First-principles data

[BLYP] Sr4V2O4(Se2O5)(SeO3)4 (space group Fdd2, no. 43) (remark: it relaxed far from the starting structure): atomic volume = 16.9 Å³ per atom; vs experimental value: volume 14.90 Å³/atom (296 K, diffraction)